formula & symmetry & case & functional & remark & result & experiment \\
\hline
RhMgF$_5$ & C2/c, no. 15 & - & r²SCAN & - & average QTAIM charge of Mg 1.80 e; average QTAIM charge of Rh 1.70 e; average QTAIM charge of F -0.70 e & - \\
MnCaOSe & Cmc2$_1$, no. 36 & temperature: 300 K & r²SCAN & - & median mean free path of heat carriers 29 nm; median velocity of the phonons responsible for heat conduction 2.4 km/s; thermal-conductivity-weighted median phonon lifetime 12 ps & - \\
AgZrO$_5$As & C2/c, no. 15 & (110)-oriented surface, terminated by Ag (out of AgAs), with O, As (out of AgAs) and O beneath, from the bulk band edges & r²SCAN & - & CBM depth below vacuum 3.84 eV & - \\
GaAgTe$_2$ & I-42d, no. 122 & - & HSE06 & - & a 6.374 Å; cell length c 12.15 Å; crystal density 5.825 g/cm³; mean nearest-neighbour (NN) spacing 2.681 Å; shortest Ag–X distance (X in the first shell) 2.797 Å; maximum distance from Ag to its first-shell neighbors 2.797 Å & a = 6.301, c = 11.96 Å (chalcopyrite, 298 K), density = 6.05 g/cm³ (chalcopyrite, X-ray) \\
C$_9$H$_{10}$N$_2$O$_4$ & P-1, no. 2 & - & r2SCAN+rVV10 & - & nearest-neighbour spacing d(C–C) 1.37 Å & - \\
Mg2HgTe3 & Cc & interstitial Te, in the growth that favours it most & r2SCAN+rVV10 with HSE06 band edges & further charges may be stable & charge-state -2 formation energy (E$_F$ at the VB maximum) 6.12 eV & - \\
double perovskite WMgGdNaO$_6$ & - & - & r²SCAN & - & m*$_h$,b 5.1 m_e; hole effective mass at 3° from the normal to the bc plane 5.6 m_e; effective mass of holes at 3° to the c-axis 32 m_e & - \\
SnRbS$_4$ & P2$_1$/c, no. 14 & - & r2SCAN+rVV10 & - & occupied S 3p band centre relative to the VBM -2.71 eV & - \\
W$_{0.5}$Mo$_{0.5}$Te$_2$/PtSe$_2$ bilayer & - & - & HSE06 with r2SCAN's spin-orbit shift & - & computed bandgap of PtSe$_2$ 1.741 eV; computed bandgap of W0.5Mo0.5Te2 1.286 eV & - \\
IrRh$_2$O$_6$ & P4$_2$/mnm, no. 136 & - & r²SCAN & - & total magnetic moment per atom 0.06 μ_B/atom & - \\
GeSe2 & Fdd2 & V on Ge's site, site 16b at 0.12 0.14 -0.02 & r2SCAN+rVV10 with HSE06 band edges & - & zero-phonon line (ZPL) for hole capture at q = -1 1.60 eV; structural relaxation energy after a defect of charge -1 captures a hole 0.30 eV; mean phonon energy ħω for hole capture at q = -1 26 meV; S (Huang–Rhys, lower bound) for h⁺ capture at q = -1 11.6; classical barrier for nonradiative hole capture in charge state -1 1.41 eV; peak emission energy E$_{em}$ for hole capture at charge -1 (if radiative) 1.30 eV & - \\
Im-3m Ta(100) on I-42m Cu2ZnGeS4(001) & - & - & r2SCAN+rVV10 & - & shortest interfacial contact distance 2.41 Å; interface dipole potential step ΔV -0.97 eV & - \\
AuLaBaTeSe$_2$ & Cmcm, no. 63 & $\mathrm{N_{Te}}$, under the most favorable growth conditions for the defect & r2SCAN+rVV10 with HSE06 band edges & - & charge-state 0 formation energy (E$_F$ at the VB maximum) 3.82 eV; charge-state -1 formation energy (E$_F$ at the VB maximum) 3.85 eV & - \\
VTiC$_2$ & R-3m, no. 166 & - & r²SCAN & - & modulus of elasticity in shear 217 GPa; tensile modulus 522 GPa; Poisson's coefficient ν 0.20; crystal density 5.39 g/cm³; bulk modulus (K) 293 GPa; A$_U$ 0.04 & - \\
MnYC$_2$ & Cmcm, no. 63 & - & PBEsol & - & current-weighted electron mean free path at 300 K 7.1 nm; current spin polarization (majority spin positive) 38 % & - \\
Zn$_2$Cu$_4$Ti$_3$ & Cccm, no. 66 & - & r²SCAN & - & total magnetic moment per atom 0.00 μ_B/atom & - \\
ordered In$_{0.6}$Al$_{0.4}$As$_{0.4}$Sb$_{0.6}$ & R3m, no. 160 & - & vdW-DF-C09 & doubtful: it includes the strain energy of another functional's geometry & formation energy per atom -0.11 eV/atom & - \\
Mn$_2$LaGe$_2$ & I4/mmm, no. 139 & - & r²SCAN & - & largest local spin moment inside an integration sphere 3.72 Bohr magnetons & ordered moment = 3.13 μB (for Mn, roughly, the total of in-plane spiral and ferromagnetic components, at 28 K, by neutron diffraction, on a powder) \\
BaMgSnS4 & Fdd2 & - & HSE06 & - & computed energy band gap 3.69 eV & - \\
HfNiGa2 & Cmcm & - & r²SCAN & - & computed energy band gap 0.00 eV & - \\
IrAmRa$_2$O$_6$ & Fm-3m, no. 225 & - & r²SCAN & - & average Bader volume of Ra 25.1 Å^3; average Bader volume of Am 15.8 Å^3; average Bader volume of Ir 11.6 Å^3; average Bader volume of O 12.7 Å^3 & - \\
Ir$_5$Sc & Cmmm, no. 65 & - & r²SCAN & - & intraband plasma frequency 4.95 eV; rms band velocity at the Fermi level 4.12 ×10⁵ m/s; interconnect figure of merit ρλ 8.94 ×10⁻¹⁶ Ω m²; min. plasma freq. 3.92 eV; maximum plasma frequency 5.67 eV; figure of merit ρλ along the optimal transport axis 7.08 ×10⁻¹⁶ Ω m² & - \\
Pt$_5$Sb & Cmmm, no. 65 & - & r²SCAN & metallic, and in good metals electrons carry most of the heat & bulk modulus divided by modulus of rigidity 6.70; longitudinal speed of sound 3.80 km/s; shear wave velocity 1.34 km/s; Debye-averaged speed of sound 1.52 km/s; Debye temperature θ$_D$ 179 K; κ$_{min}$ 0.56 W/m-K & - \\
Ir & - & - & LDA & - & mean density of states in a window of roughly ±0.2 eV centred on E$_F$ 0.892 states/eV per atom; average v$_F$ 8.098 10⁵ m/s; polycrystalline shear modulus in the Voigt-Reuss-Hill approximation 257.4 GPa; polycrystalline Young's modulus (Hill) 639.3 GPa; elastic constant C$_{11}$ 680.3 GPa; elastic constant C$_{12}$ 278.6 GPa & shear modulus = 209 GPa (fcc), Young's modulus = 520 GPa (polycrystal, annealed), C11 = 580 GPa (fcc, 298 K), C12 = 242 GPa (single crystal, 300 K) \\
Ca3Co2Ge4 & C2/m & - & r²SCAN & - & average Bader volume of Ca 13.9 Å^3; average Bader volume of Co 16.2 Å^3; average Bader volume of Ge 25.9 Å^3 & - \\
AlMnB & C2/m, no. 12 & - & HSE06 & - & elastic-constant Debye temperature T$_D$ 819.4 K & - \\
SnThRb$_2$S$_4$ & P2/m, no. 10 & $\mathrm{Va_{S}}^{0}$ (next to 1 Sn and 2 Th), supercell size: 32 atoms, reference: pure elements & PBEsol & - & E$_f$ 4.33 eV & - \\
NH$_4$NaSO$_4$·2H$_2$O & P2$_1$2$_1$2$_1$, no. 19 & - & r2SCAN+rVV10 & - & average Bader volume of Na 8.4 Å^3; average Bader volume of N 16.6 Å^3; average Bader volume of H 2.1 Å^3; average Bader volume of S 3.6 Å^3; average Bader volume of O 18.3 Å^3 & - \\
Cu$_{10}$MgLa & Pmmm, no. 47 & - & r²SCAN & - & intraband plasma frequency 4.61 eV; rms band velocity at the Fermi level 5.53 ×10⁵ m/s; interconnect figure of merit ρλ 13.7 ×10⁻¹⁶ Ω m²; min. plasma freq. 3.93 eV; maximum plasma frequency 5.68 eV; figure of merit ρλ along the optimal transport axis 9.79 ×10⁻¹⁶ Ω m² & - \\
AgTeO$_4$ & C2/c, no. 15 & - & r²SCAN & - & a-axis electron effective mass 0.84 m_e; conduction-band effective mass along b 3.0 m_e; effective mass of electrons along the ab-plane normal 3.3 m_e & - \\
CrF$_5$ & C2/c, no. 15 & $\mathrm{Cl_{F}}$ (site 2 of 3), on 1 of 30 sublattice sites & HLE17 & - & total magnetization of the cell 6 Bohr magnetons; maximum atom-resolved spin moment 1.802 Bohr magnetons & - \\
CuCNSe & R3m & - & PBEsol & - & CBM effective mass 0.48 m_e & - \\